Simulation summary

RbBiS<sub>2</sub> (space group No. 166)
functional: HSE06 + SOC
undoped Seebeck coefficient (a, 900 K): -506 μV/K
undoped Seebeck coefficient (c, 900 K): -287 μV/K

orthorhombic perovskite SrZrO<sub>3</sub> (space group No. 62)
functional: an estimate of Ce³⁺'s light (PBEsol ΔSCF and a learned potential's force constants, scaled to measurement)
estimated energy of Ce³⁺'s 5d-4f emission: 3.29 eV

In<sub>4</sub>N<sub>2</sub>PSb (space group No. 156)
functional: GGA-PBEsol
energy of formation: 0.17 eV/atom

DyCrB<sub>4</sub> (space group No. 55)
functional: r²SCAN
field gradient Vzz (Cr): 2.38 ×10²¹ V/m²
field gradient's asymmetry (Cr): 0.58
quadrupole coupling size (Cr): 8.62 MHz
highest NQR line (Cr): 4.54 MHz